DFT results

1. In2S3 in R-3, at 300 K: r²SCAN lattice thermal conductivity 2.1 W/mK, k_L (no isotope scattering) 2.1 W/mK, lattice thermal conductivity at a grain size of 100 nm 1.4 W/mK, lattice thermal diffusivity 1.3 mm²/s, ρc_v 1.66 MJ/(m³ K), C_v-weighted anharmonic phonon linewidth as % of frequency 4.5
2. CmTeCl in P4/nmm, T = 600 K: r2SCAN+rVV10 lattice thermal conductivity 1.7 W/mK, k_L (no isotope scattering) 1.7 W/mK, lattice thermal conductivity at a grain size of 100 nm 1.5 W/mK, lattice thermal diffusivity 1.1 mm²/s, ρc_v 1.56 MJ/(m³ K), C_v-weighted anharmonic phonon linewidth as % of frequency 5.0
3. NaP2 in C2/m, T = 300 K: r²SCAN lattice thermal conductivity 3.2 W/mK, k_L (no isotope scattering) 3.2 W/mK, lattice thermal conductivity at a grain size of 100 nm 2.7 W/mK, lattice thermal diffusivity 1.9 mm²/s, ρc_v 1.72 MJ/(m³ K), C_v-weighted anharmonic phonon linewidth as % of frequency 3.0
4. tetraindium triselenide in Pnnm, T = 300 K: r2SCAN+rVV10 κ_L along a 0.66 W/mK, κ_L along b 0.56 W/mK, κ_ph ∥ c 1.2 W/mK; vs observed: thermal conductivity = 1 W/(m K) (polycrystal, 298 K, spark plasma sintered, micron-sized grains)
5. calcium chromate in I41/amd, T = 300 K: r²SCAN κ_L along a 4.5 W/mK, κ_L along b 4.5 W/mK, κ_ph ∥ c 6.5 W/mK
6. defect pyrochlore F6Fe2Rb, T = 300 K: r2SCAN+U κ_L along a 1.1 W/mK, κ_L along b 1.5 W/mK, κ_ph ∥ c 1.1 W/mK
7. hexagonal gallium(III) sulfide, T = 300 K: r²SCAN κ_L along a 6.3 W/mK, κ_L along b 6.3 W/mK, κ_ph ∥ c 6.5 W/mK
8. CuLaMnSe3 in P21/m, T = 300 K: r²SCAN lattice thermal conductivity 1.4 W/mK, k_L (no isotope scattering) 1.4 W/mK, lattice thermal conductivity at a grain size of 100 nm 1.1 W/mK, lattice thermal diffusivity 0.77 mm²/s, ρc_v 1.76 MJ/(m³ K), C_v-weighted anharmonic phonon linewidth as % of frequency 4.9
9. Cd2MgS3 in Cmc21, T = 300 K: r²SCAN κ_L along a 6.0 W/mK, κ_L along b 6.7 W/mK, κ_ph ∥ c 7.4 W/mK
10. europium orthotantalate in P2/c, T = 600 K: r²SCAN κ_L along a 4.1 W/mK, κ_L along b 3.0 W/mK, κ_ph ∥ c 4.3 W/mK
11. β-BiKSe2, T = 300 K: r2SCAN+rVV10 κ_L along a 2.0 W/mK, κ_L along b 2.0 W/mK, κ_ph ∥ c 1.4 W/mK
12. ordered In0.25Ga0.75N in P3m1, T = 300 K: r²SCAN κ_L along a 99 W/mK, κ_L along b 99 W/mK, κ_ph ∥ c 56 W/mK; vs observed: In0.25Ga0.75N (alloy, P63mc): thermal conductivity = 2.8 W/(m K) (film, 608 nm, 295 K, time-domain thermoreflectance)
13. PKU-5 (Al4B6O15), at 300 K: r²SCAN κ_L along a 11 W/mK, κ_L along b 11 W/mK, κ_ph ∥ c 24 W/mK
14. cerium niobate in C2/c, T = 600 K: r2SCAN+U lattice thermal conductivity 1.8 W/mK, k_L (no isotope scattering) 1.8 W/mK, lattice thermal conductivity at a grain size of 100 nm 1.7 W/mK, lattice thermal diffusivity 0.64 mm²/s, ρc_v 2.82 MJ/(m³ K), C_v-weighted anharmonic phonon linewidth as % of frequency 7.4
15. AgAlO8Si3 in P-1, T = 300 K: r²SCAN κ_L along b 1.6 W/mK, κ_ph ∥ c 1.4 W/mK
16. r-boron nitride in R3m, T = 300 K: r2SCAN+rVV10 lattice thermal conductivity 210 W/mK, k_L (no isotope scattering) 270 W/mK, lattice thermal conductivity at a grain size of 100 nm 110 W/mK, lattice thermal diffusivity 120 mm²/s, ρc_v 1.85 MJ/(m³ K), C_v-weighted anharmonic phonon linewidth as % of frequency 0.43; vs observed: BN (cubic, F-43m): thermal conductivity = 6 W/(cm K) (polycrystal)
17. manganese disulfide in P-3m1, T = 600 K: r2SCAN+rVV10 lattice thermal conductivity 17 W/mK, k_L (no isotope scattering) 17 W/mK, lattice thermal conductivity at a grain size of 100 nm 12 W/mK, lattice thermal diffusivity 7.7 mm²/s, ρc_v 2.20 MJ/(m³ K), C_v-weighted anharmonic phonon linewidth as % of frequency 0.96
18. BaZnB2O5 in C2, at 300 K: r²SCAN κ_L along a 4.3 W/mK, κ_L along b 2.6 W/mK, κ_ph ∥ c 2.2 W/mK
19. Ga2SiS in I-42d, at 300 K: r²SCAN κ_L along a 13 W/mK, κ_L along b 13 W/mK, κ_ph ∥ c 13 W/mK
20. α-magnesium hydride, T = 600 K: r²SCAN κ_L along a 13 W/mK, κ_L along b 13 W/mK, κ_ph ∥ c 20 W/mK
21. SrRuIrO6 in P312, at 300 K: r²SCAN lattice thermal conductivity 5.8 W/mK, k_L (no isotope scattering) 5.8 W/mK, lattice thermal conductivity at a grain size of 100 nm 4.2 W/mK, lattice thermal diffusivity 2.5 mm²/s, ρc_v 2.29 MJ/(m³ K), C_v-weighted anharmonic phonon linewidth as % of frequency 1.7
22. Ba2Ta15O32 in R-3, at 600 K: r²SCAN (remark: metallic, and in good metals electrons carry most of the heat; the lattice part leaves out scattering by electrons, so may be too high) lattice thermal conductivity 1.4 W/mK, k_L (no isotope scattering) 1.4 W/mK, lattice thermal conductivity at a grain size of 100 nm 1.2 W/mK, lattice thermal diffusivity 0.46 mm²/s, ρc_v 3.01 MJ/(m³ K), C_v-weighted anharmonic phonon linewidth as % of frequency 4.4
23. Zn3Ta2O8 in C2/c, at 300 K: r²SCAN lattice thermal conductivity 5.6 W/mK, k_L (no isotope scattering) 5.6 W/mK, lattice thermal conductivity at a grain size of 100 nm 3.0 W/mK, lattice thermal diffusivity 2.2 mm²/s, ρc_v 2.59 MJ/(m³ K), C_v-weighted anharmonic phonon linewidth as % of frequency 2.1
24. Mg2O7Te2 in Cm, T = 600 K: r²SCAN lattice thermal conductivity 2.0 W/mK, k_L (no isotope scattering) 2.0 W/mK, lattice thermal conductivity at a grain size of 100 nm 1.8 W/mK, lattice thermal diffusivity 0.71 mm²/s, ρc_v 2.87 MJ/(m³ K), C_v-weighted anharmonic phonon linewidth as % of frequency 6.2